First-principles data

- ScCo4Pd (F-43m): r²SCAN log moment slope with log volume 0.54, hydrostatic bulk modulus 170 GPa
- Au3Ag2Zn2 (C2/m), (001) surface, 18.9 Å film: HISS density of states within about 0.2 eV of the Fermi level 0.257 states/eV per atom
- Fe2CoGe (F-43m): GGA-PBEsol density of states within about 0.2 eV of the Fermi level 0.493 states/eV per atom, mean Fermi velocity 3.711 10⁵ m/s, spin polarisation near the Fermi level 27.23 %, largest spin moment on one atom 2.618 μB
- MnP2O6 (C2/c), 600 K: r²SCAN+U lattice thermal conductivity (a) 1.6 W/(m K), lattice thermal conductivity (b) 1.4 W/(m K), lattice thermal conductivity (c) 4.3 W/(m K)
- keutschite (AgCu2AsS4): r²SCAN shifted to the HSE06 gap computed onset above band gap 0.05 eV, onset of direct absorption at 10 per μm 1.82 eV, direct absorption at 589 nm 44 per μm, efficiency of an ideal solar cell 0.5 μm thick by direct absorption 31.5 %
- Ta5W4Cu (P4/mmm): r²SCAN field gradient Vzz (Cu) -1.27 ×10²¹ V/m², field gradient's asymmetry (Cu) 0.00, quadrupole coupling size (Cu) 6.75 MHz, highest NQR line (Cu) 3.37 MHz
- BaZrWN4 (P2_1/m): r²SCAN mean electron effective mass 1.40 m_e
- NaYGeCl6 (P-31c): r²SCAN+rVV10 hole mass (in the ab plane) 7.6 m_e
- Zr2CdAl (P4/mmm): GGA-PBEsol density of states within about 0.2 eV of the Fermi level 0.704 states/eV per atom, mean Fermi velocity 3.753 10⁵ m/s, shear modulus (Hill average) 44.40 GPa, Young's modulus (Hill average) 116.4 GPa, elastic constant C11 137.7 GPa, elastic constant C12 88.84 GPa
- litharge (PbO), (103) face, outermost layer Pb, subsurface O, from the bulk band edges: r²SCAN+rVV10 surface electron affinity 3.22 eV
- InGa3N4 (Cm): HSE06 formation energy -0.35 eV/atom
- CuGaSeS (Cc): HSE06 with spin–orbit coupling undoped Seebeck coefficient (900 K) -610 μV/K
- SrSnF6 (R-3): GAM mean electron effective mass 0.72 m_e
- CsTlCu2Cl4 (I222), (100) surface, 18.4 Å film: SG4 (remark: doubtful: it includes the strain energy of another functional's geometry) surface energy 0.09 J/m2
- Bi4O7 (P-1): r²SCANh computed band gap 2.29 eV; vs experimental value: band gap = 1.89 eV (optical gap quoted from earlier work)
- rhombohedral YOF, substitutional Mg impurity at the Y site: HSE06 (remark: further charges may be stable) transition level above valence band (+2/+1) 0.82 eV, transition level below conduction band (+2/+1) 5.83 eV, transition level above valence band (+1/-1) 1.71 eV, transition level below conduction band (+1/-1) 4.93 eV
- LaPdBi (F-43m), substitutional N impurity at the Bi site, at the chemical potential limit most favorable to the defect: r²SCAN+rVV10 with HSE06 band edges formation energy with Fermi level at valence band top (charge +1) 4.23 eV, formation energy with Fermi level at valence band top (charge 0) 3.23 eV
- C11H15BO3 (P-1): r²SCAN+rVV10 mean Bader basin volume (C) 9.9 Å³, mean Bader basin volume (H) 6.1 Å³, mean Bader basin volume (B) 2.1 Å³, mean Bader basin volume (O) 17.5 Å³
- Sr2SiO4 (Fddd): HSE06 shear modulus (Hill average) 33.71 GPa, Young's modulus (Hill average) 89.91 GPa, highest zone-centre vibration of the computed cell 907.1 cm⁻¹, Poisson's ratio (Hill average) 0.334, longitudinal speed of sound in a polycrystal 5.675 km/s, transverse speed of sound in a polycrystal 2.836 km/s
- CdCl2 (R-3m): r²SCAN+rVV10 and r²SCAN strongest infrared line 158 cm-1, strongest infrared line's intensity 305 km/mol, total infrared intensity 365 km/mol, highest polar longitudinal frequency 239 cm-1
- GeVO(PO4) (P-1): r²SCAN+U elastic constant (C11) 91.2 GPa, elastic constant (C12) -6.7 GPa, elastic constant (C13) 21.2 GPa, elastic constant (C22) 162 GPa, elastic constant (C23) 5.5 GPa, elastic constant (C33) 133 GPa
- CsPdCl3 (Ibam): r²SCAN and r²SCAN+rVV10 static dielectric constant 5.5
- Au2HgSiS2Se2 (C2), fixed Ag2HgSiS2Se2 cell: PET-OMat-S (machine-learned potential) (remark: without LO-TO splitting) highest zone-center phonon frequency 450 cm-1
- Pd2Ag6Au3 (P-1): r²SCAN nearest neighbours (Ag–Ag) 2.85 Å, nearest neighbours (Pd–Ag) 2.85 Å, nearest neighbours (Pd–Au) 2.85 Å, nearest neighbours (Ag–Au) 2.86 Å